At the r2SCAN+rVV10 level, niobium arsenide (001) (I41md) with a hafnium nitride (100) (Fm-3m) overlayer shows a shortest distance across of 2.70 Å.
According to r²SCAN, La2YMgCo (P4/mmm) has an interband ε2 (3 eV) of 10 and an interband ε2 (5 eV) of 4.4.
According to r²SCAN, the (100) MgCu2-type BaPt2 surface (outermost layer Ba, subsurface 2 Pt) has a work function of 1.9 eV.
At the HISS+SOC level, CaRh3Ga2 (P6/mmm) (remark: without LO-TO splitting) shows a highest zone-center phonon of 292 cm-1.
According to r²SCAN, ThCu2P2 (P-3m1) (at 600 K) has a lattice thermal conductivity (a) of 4.0 W/(m K), a lattice thermal conductivity (b) of 4.0 W/(m K) and a lattice thermal conductivity (c) of 2.1 W/(m K).
At the r2SCAN+rVV10 level, a film of nickel(001) on silicon carbide (10−10) (4H structure) (remark: this method failed its lab check) shows a work of separation of 3.57 J/m², a work of adhesion (at most twice the metal's surface energy) of 3.57 J/m² and a contact angle of 77 degrees. Experiment gives Ni on SiC a work of adhesion of 1.936 J/m² (ceramic, 1773 K, liquid metal with 33.6 at% Si, hot-pressed SiC with B4C, sessile drop contact angle).
At the HSE level, AgMgBeAlTe4 (Pc) shows a volume of 29 Å³/atom.
At the rev-vdW-DF2 level, Ti5S4Se6 (Cm) (Cm order with 47% unlike pairs) shows a density of states within about 0.4 eV of the Fermi level of 0.338 states/eV per atom and an energy relative to the C2/m order with 53% unlike pairs of -2.936 meV/atom.
At the r²SCAN level, BaCaPt2Ga4 (Amm2) shows an interband ε2 (3 eV) of 9.9 and an interband ε2 (5 eV) of 5.5.
At the PET-OMAD-S+D3(BJ) (machine-learned potential) level, a 2D slab of HfSnS4 (C2/c) (1 layer) shows a cleavage energy of 0.5 J/m2.
According to r2SCAN+rVV10, C14H6Br2O2 (P-1) has a nearest neighbours (C–H) of 1.08 Å, a nearest neighbours (C–O) of 1.22 Å, a nearest neighbours (C–C) of 1.38 Å and a nearest neighbours (C–Br) of 1.89 Å.
At the r²SCAN level, the (0001) surface of Ta4GaC3 (P63/mmc) (ending in Ga over Ta) shows a work function of 4.5 eV.
According to r2SCAN with HSE06 band edges, a Si dopant on an Al site (Si_{Al}) in BaAl4O7 (Pmn21) (site 4b at 0.12 0.68 0.48, in the growth that favours it most) has a formation energy with Fermi level in mid gap of -1.19 eV.
According to r²SCAN, KGdF4 (Pnma) has an electron density of states mass of 29 m_e, an effective density of conduction states at 300 K of 4e+21 per cm³, a distance to the next conduction band of its spin of 0.00 eV, a distance to the conduction bottom of the other spin of 1.76 eV, a hole mass of 32 m_e and a hole density of states mass of 15 m_e.
At the a hybrid's calculation of manganese's light (HSE06 ΔSCF on r2SCAN+U's structure, scaled to measurement) level, perovskite KMgF3 (Pm-3m) shows an energy of Mn²⁺'s emission of 2.1 eV.
At the r2SCAN with HSE06 band edges level, a Cl dopant on an O site (Cl_{O}) in Bi4Ta2O11 (P-1) (site 2i at 0.09 0.61 0.12, in the growth that favours it most) shows a formation energy with Fermi level in mid gap of 1.93 eV.
At the r²SCAN level, Pt3Zn (C2/m) shows a states at the Fermi level per eV per atom of its element (Pt 5d) of 0.95 and a states at the Fermi level per eV per atom of its element (Zn 3d) of 0.009.
At the r²SCAN level, MnCO3 (P2/c) (spins parallel) shows a magnetic moment of 1.0 μB/atom.
According to r2SCAN+U, TiVO4 (P2/c) has a Curie temperature of 32 K, a mean field temperature of 41 K, a Curie Weiss temperature of 41 K, a magnon bandwidth of 37 meV, a spin wave stiffness of 70 meV Å² and an exchange stiffness of 0.46 pJ/m.
According to r2SCAN+rVV10, Pm-3m LaZn(100) on Fm-3m SrO(100) has a shortest distance across of 2.11 Å and an interface dipole of 2.71 eV.
At the r2SCAN shifted to the HSE06 gap level, PbNpBO6 (C2) shows a computed onset above band gap of 0.20 eV, an onset of direct absorption at 10 per μm of 2.83 eV, a direct absorption at 589 nm of 0.42 per μm and an efficiency of an ideal solar cell 0.5 μm thick by direct absorption of 17.3 %.
At the r2SCAN+rVV10 level, RbEuCl3 (R3c) shows a volume of 33 Å³/atom.
At the r2SCAN shifted to the HSE06 gap level, K2Na3H5 (C2/m) shows a refractive index at long wavelengths of 1.62, an electronic permittivity of 2.63, a refractive index at 589 nm of 1.67, a birefringence at long wavelengths of 0.006, a birefringence at 589 nm of 0.008 and a Abbe number of 19.
According to r2SCAN+rVV10, a lanthanum oxychloride/tin disulfide van der Waals heterostructure has a binding energy of 11.1 meV/Å², a spacing of 3.36 Å and an interface dipole of -0.0368 eV.